Calculated properties

Crystal & Space group & Case & Theory & Result & measured \\
\hline
cubic strontium fluoride & - & - & r2SCAN-L & lattice constant a 5.792 Å & a = 5.8 Å \\
Pb5SnS5Te & P3m1 & Bi substituting for Sn, 1 in 4 & r2SCAN+rVV10 & lattice constant a 4.122 Å; lattice constant c 22.88 Å; mean distance from the doped site to its 6 nearest neighbours 3.035 Å; change in volume per atom -0.378 % & - \\
Zr3ReAl3Si2 & P-62m & +3% uniaxial strain along [0001] & r2SCAN meta-GGA & lattice constant a 6.546 Å; lattice constant c 4.234 Å; density 6.308 g/cm³; mean distance to the nearest neighbour 2.654 Å; shortest distance from Si to its first shell of neighbours 2.562 Å; longest distance from Si to its first shell of neighbours 2.874 Å & - \\
D024 TiNi$_3$ & - & - & BLYP & lattice constant a 5.175 Å; lattice constant c 8.456 Å & a = 5.09, c = 8.29 Å (DO24) \\
vanadium aluminum carbide (V$_2$AlC) & R3m & - & r2SCAN meta-GGA & lattice constant a 2.882 Å; lattice constant c 19.74 Å; density 4.941 g/cm³; mean distance to the nearest neighbour 2.186 Å & V2AlC (P63/mmc): density = 4.81 g/cm³ (polycrystal) \\
W4Ir4MnCo7 & Cm & far pair & r2SCAN meta-GGA & lattice constant a 10.44 Å; lattice constant b 8.522 Å; lattice constant c 9.232 Å; shortest distance between the two Mn atoms 5.252 Å & - \\
CsOsBr6 & R-3m & at 1 GPa & HSE06 hybrid DFT & lattice constant a 7.140 Å; lattice constant c 19.30 Å; density 4.692 g/cm³; mean distance to the nearest neighbour 2.645 Å & - \\
Hg3S2Se & P63mc & +1% biaxial strain in the (0001) plane & r2SCAN meta-GGA & lattice constant a 4.299 Å; lattice constant c 20.72 Å; density 7.458 g/cm³; mean distance to the nearest neighbour 2.601 Å; shortest distance from S to its first shell of neighbours 2.580 Å; longest distance from S to its first shell of neighbours 2.598 Å & - \\